Simulation summary

With r²SCAN, we obtain for RhRuTi₂ (space group No. 225) a net magnetic moment μ of 0.00 μ_B/atom.
Calculations on FeH₃K (space group No. 194) with GGA-PBE yield a theoretical bandgap of 0.00 eV.
With HSE, we obtain for Pb₃Rb₄Sn (space group No. 218) a theoretical bandgap of 0.98 eV.
Calculations on BeCl₄Mg (space group No. 63) with HSE yield a V/N of 21.3 Å³/atom.
With r²SCAN, we obtain for ordered Na₀.₅Li₀.₅CuS (space group No. 26) a ρ of 3.15 g cm⁻³, an energy relative to the most stable decomposition products of 59 meV/atom and a cohesive energy of 3.53 eV per atom.
With r²SCAN+rVV10, we obtain for NiPd₂Te₆ (space group No. 162) a V/N of 23.9 Å³/atom.
With r²SCAN, we obtain for infinite-layer CaCuO₂ a ρ of 4.83 g cm⁻³, an energy relative to the most stable decomposition products of -1 meV/atom and a N(EF) of 0.17 per eV per atom.
With GGA-PBEsol, we obtain for cesium hexafluorohafnate (space group No. 164) a mean energy of the filled cesium p states of -3.82 eV.
Calculations on Au₂BaS₂ (space group No. 139) with GGA-PBEsol yield an E_f of -0.68 eV per atom.
Calculations on AuCuPd (space group No. 13) (2 + 2 superlattice) with GGA-PBE (remark: doubtful: it includes the strain energy of another functional's geometry) yield an E_f of -0.03 eV per atom.
Calculations on GePa (space group No. 225) with linear response in PBEsol yield an EPC constant λ of 0.14.
Calculations on Mo6SiGe (space group Pm-3) with DFT-LDA yield a bulk modulus K of 272 GPa.
Calculations on H₃Li₂Pt₂ (space group No. 47) with r²SCAN yield an E_f of -0.47 eV per atom.
With r²SCAN+U, we obtain for quadruple perovskite CaCu3Mn4O12 (space group Im-3) a ρ of 5.72 g cm⁻³ and an energy relative to the most stable decomposition products of -3 meV/atom.
Calculations on natrite (sodium carbonate) with HSE yield a theoretical smallest direct band-gap energy Eg,dir of 6.11 eV.
With GGA-PBEsol, we obtain for Ag₂BaSe₄Ti (space group No. 23) a V/N of 26.0 Å³/atom.
Calculations on CrNa₃O₈V₃ (space group No. 12) with r²SCAN yield a max. atomic spin moment ms of 2.810 Bohr magnetons.
With r²SCAN, we obtain for Fe₇Rh (space group No. 229) a ρ of 8.43 g cm⁻³, an energy relative to the most stable decomposition products of 7 meV/atom, a cohesive energy of 4.84 eV per atom and a N(EF) of 0.75 per eV per atom.
With GGA-PBEsol, we obtain for carbon (space group No. 227) (remark: without LO-TO splitting) a highest optical phonon frequency at Γ of 1310 cm^-1. In the lab, C (Fd-3m) shows a highest zone-centre phonon of 1332 cm⁻¹ (diamond, single crystal, Raman).
Calculations on ordered Sn₀.₁Ge₀.₈Si₀.₁ (space group No. 8) with HSE yield a theoretical smallest direct band-gap energy Eg,dir of 0.67 eV.
With r²SCAN+D4, we obtain for zinc cyanamide (space group No. 122) a me* of 0.78 m_0.
Calculations on 3R-copper gallium oxide (at 10 GPa) with PBEsol+D3(BJ) yield a V/N of 10.4 Å³/atom. In the lab, CuGaO2 (R-3m) at ambient pressure shows a volume of 11.32 Å³/atom (diffraction).
With derived from harmonic phonons (r²SCAN+U, with PBE+U's Born charges), we obtain for LiCrO2 (space group P4/mmm) a harmonic volumetric heat capacity at 298 K (r2SCAN+U) of 3.62 MJ/(m³·K).
With r²SCAN, we obtain for AsF₅K₂ (space group No. 63) a theoretical bandgap of 5.77 eV.
With PBE0@PBE, we obtain for the (110) surface of zinc-blende InP (space group F-43m) (14.5 Å film) a VBM depth below vacuum of 5.91 eV. As measured, it has a surface ionisation energy of 5.77 eV (single crystal, (110) face, 1x1 surface).
Calculations on O3-NaO₂Rh with GGA-PBE yield a V/N of 11.2 Å³/atom. Measurements on it find a volume of 10.75 Å³/atom (diffraction).
With r²SCAN, we obtain for Na₆SbSn (space group No. 164) a root mean square Fermi velocity of 3.49 10⁵ m/s and a plasma frequency anisotropy ωp,mid/ωp,min of 6.4.
Calculations on CaO₂Zn (space group No. 141) with GGA-PBEsol (remark: without LO-TO splitting) yield a highest optical phonon frequency at Γ of 511 cm^-1.
Calculations on AuCuS₂Tl₂ (space group No. 12) with r²SCAN+rVV10 yield a ρ of 8.28 g cm⁻³ and a cohesive energy of 3.41 eV per atom.
Calculations on AsNaSn (space group No. 186) with r²SCAN yield an E_f of -0.42 eV per atom.
Calculations on F₆Fe₂Mg (space group No. 2) with r²SCAN+U yield an E_f of -2.96 eV per atom.
With PBE+D3(BJ), we obtain for a nanosheet of ordered SnS₁.₂₅Se₀.₇₅ (space group No. 156) (2 layers) a cleavage energy of 0.37 J/m2.